cubic Cs<sub>2</sub>NaInF<sub>6</sub> (space group Fm-3m)
functional: DFT-r2SCAN
bulk modulus B: 41 GPa

Cu3Ge4As7 (space group C2)
functional: a learned potential, quasi-harmonic to first order, on a structure that the potential relaxed and DFT didn't
average linear thermal expansion coefficient at 300 K (machine-learning potential): 5.9 ppm/°C
mean linear thermal expansion coefficient from 300 to 1000 K predicted by a machine-learning potential: 6.4 ppm/°C
MLIP-predicted mode-averaged Gruneisen parameter at T = 300 K: 0.75
thermal pressure coefficient αK_T at 300 K (MLIP): 1.35 MPa/K

Cd5Te4I2 (space group P-3m1)
functional: optB86b-vdW
mass density: 5.52 g/cm^3
energy relative to competing phases: 152 meV atom⁻¹
density of states at the Fermi level: 0.35 per eV per atom

cubic CaCoH<sub>3</sub> (space group Pm-3m)
functional: DFT-r2SCAN
formation energy from the elements: -0.52 eV/atom

hexagonal BaPt<sub>2</sub> (space group P6/mmm)
functional: r²SCAN+rVV10
net magnetization: 0.00 μB per atom

AlB2-type NbB2 (space group P6/mmm)
functional: DFT-r2SCAN
mass density: 6.86 g/cm^3
density of states at the Fermi level: 0.33 per eV per atom
experiment: density = 6.98 g/cm³ (hexagonal)

hexagonal Cs<sub>2</sub>Pd<sub>3</sub>Bi<sub>7</sub> (space group P6mm)
functional: DFT-r2SCAN
formation energy from the elements: -0.32 eV/atom

cubic KSrSb<sub>2</sub>O<sub>6</sub> (space group Fm-3m)
functional: DFT-r2SCAN
minimum plasma energy over polarizations: 4.15 eV
solar-weighted absorptance of a planar surface: 39 %

orthorhombic InGa<sub>2</sub>P<sub>4</sub>H<sub>3</sub> (space group Cmc2<sub>1</sub>)
functional: DFT-HSE06
net magnetization: 0.00 μB per atom

cubic Ca<sub>4</sub>SO<sub>3</sub> (space group Pm-3m)
functional: PET-MAD-S 1.6 (machine-learned potential)
remark: doubtful: the cell and its end members may not have kept one structure
alloy formation enthalpy from the Fm-3m parent compounds CaO and CaS: 256.5 meV atom⁻¹

cubic YNi<sub>4</sub>Sn (space group F-43m), double counting: following, kelvin: 600
functional: PBEsol+DMFT at 600 K, paramagnetic
DMFT bandgap E<sub>g</sub> in the PM phase: 0.0 eV
m*/m<sub>band</sub> (DMFT): 1.2
Sommerfeld parameter γ per f.u. in dynamical mean-field theory (DMFT): 12.6 mJ/(mol K²)
maximum persistent local magnetic moment along one axis in the paramagnetic state (DMFT): 0.1 μ_B
largest unscreened (instantaneous) local moment along one axis within DMFT: 0.90 μ_B

tetragonal caesium superoxide (space group I4/mmm)
functional: DFT (LDA)
DOS within ~0.2 eV of E<sub>F</sub>: 1.968 states/eV per atom
average Fermi velocity: 1.127 10⁵ m/s
elastic constant C<sub>11</sub>: 42.34 GPa
elastic constant C<sub>12</sub>: 38.11 GPa
elastic constant C<sub>13</sub>: 6.25 GPa
elastic constant C<sub>33</sub>: 100.5 GPa

HfSeTe, substitutional Sb on the Se site in a sheet, 25% Sb-doped
functional: DFT-PBEsol
thickness between the outermost atoms: 3.703 Å
mean distance between the dopant and its 3 nearest neighbours: 2.837 Å
relative change in area per atom: -0.724 %

cubic copper(II) sulphide (space group Pa-3), spin-restricted
functional: DFT-PBE
calculated E<sub>g</sub>: 1.05 eV

tetragonal MgRhAl<sub>2</sub> (space group P4<sub>2</sub>/mnm)
functional: DFT-PBE
mass density: 4.18 g/cm^3
energy relative to competing phases: 56 meV atom⁻¹
cohesive energy: 4.07 eV/atom
density of states at the Fermi level: 0.50 per eV per atom

B3 beryllium telluride
functional: GW (G0W0 from PBE)
calculated E<sub>g</sub>: 2.75 eV
experiment: band gap = 2.7 eV (zincblende)

monoclinic ordered AuI<sub>0.75</sub>Br<sub>0.25</sub> (space group Cm)
functional: r²SCAN+rVV10
mass density: 7.94 g/cm^3
cohesive energy: 2.62 eV/atom

rhombohedral Mg<sub>2</sub>Cu<sub>3</sub>Ga (space group R-3m)
functional: DFT-r2SCAN
atomic volume: 14.5 Å3/atom

orthorhombic Ca<sub>3</sub>Ti<sub>2</sub>O<sub>7</sub> (space group Cmc2<sub>1</sub>)
functional: DFT-r2SCAN
remark: without LO-TO splitting
highest optical phonon frequency at Γ: 805 1/cm

monoclinic HfPtS<sub>2</sub>Te<sub>2</sub> (space group Pm), 2D form, 1-layer-thick film
functional: PBE+D3(BJ)
energy of cleavage: 0.53 J m-2

monoclinic MnTiCl<sub>4</sub> (space group C2/c)
functional: r²SCAN+U
atomic volume: 23.7 Å3/atom

ScI3Cl2 (space group C2/m)
functional: r²SCAN+rVV10
mass density: 4.21 g/cm^3
cohesive energy: 3.24 eV/atom

delafossite silver indium oxide (space group R-3m)
functional: HSE06@PBE
calculated E<sub>g</sub>: 1.52 eV
experiment: band gap = 2.1 eV (3-layer polytype, powder, diffuse reflectance)

tetragonal GaAl<sub>2</sub>N<sub>3</sub> (space group I4/mmm), -2.25% isotropic strain within the (100) plane
functional: DFT-r2SCAN
atomic volume: 8.3 Å3/atom